Computed values

Compound; Space group; Method; Result
PbFe(SeO4)2; C2/m, No. 12; r²SCAN+U; "calculated minimum direct band gap 2.37 eV; calculated fundamental gap including spin–orbit effects 2.08 eV"
MgScAlO4; R3m, No. 160; a hybrid's calculation of manganese's light (HSE06 ΔSCF on r²SCAN+U's structure, scaled to measurement); photon energy of Mn(II) emission 1.832 eV